With r2SCAN, we obtain for the (11-1) surface of MgGa2F6 (space group No. 15) (top layer F (out of MgF), then Mg (out of MgF) and 3 F) a calculated surface band gap of 4.50 eV. With HSE06+SOC, we obtain for n-type carriers in Ag2HgSiTeSe3 (space group No. 8) a maximum S²σ/τ at room temperature of 2.7 ×10¹⁰ W/(m K² s), a maximum S²σ/τ at 600 K of 10 ×10¹⁰ W/(m K² s) and a maximum S²σ/τ at 900 K of 22 ×10¹⁰ W/(m K² s). Calculations on S vacancy in CdBeS2 (space group Pna21) (site 4a at 0.11 0.15 0.59) with r2SCAN with HSE06 band edges (remark: further charges may be stable) yield a FWHM at room temperature of the luminescence from electron capture by a centre of charge +2 of 0.59 eV. Calculations on Al6Se5S (space group P3m1) (+1.5% biaxial strain in the (0001) plane) with DD-PBE0 yield a calculated electronic band gap of 2.1 eV. With HSE06+SOC, we obtain for n-type carriers in cesium dodecahydro-closo-dodecaborate (space group No. 202) a thermoelectric power at room temperature and a carrier density of 1e+18 cm⁻³ of -422 μV K⁻¹, a thermoelectric power at room temperature and a carrier density of 1e+19 cm⁻³ of -230 μV K⁻¹ and a thermoelectric power at room temperature and a carrier density of 1e+20 cm⁻³ of -78 μV K⁻¹. Calculations on C11b niobium disilicide with r2SCAN yield a volume per atom of 15 A^3/atom. As measured, NbSi2 (P6222) has a volume of 14.60 Å³/atom (diffraction). With PBEsol+D3(BJ), we obtain for SbBr3 (space group P-1) (remark: doubtful; without LO-TO splitting) a highest optical phonon frequency at Γ of 213 cm^-1. Calculations on a pair made of a Ti-for-Hf substitution and an interstitial N atom in m-hafnia with HSE06 (remark: Ti_Hf–N_i(-3) can rearrange into a lower defect; a lower state of Ti_Hf–N_i(-4) may be missing; Ti_Hf–N_i can rearrange into a lower defect) yield a (4−/3−) thermodynamic transition level above the valence band edge of 4.69 eV and a (4−/3−) thermodynamic transition level below the conduction band edge of 1.00 eV.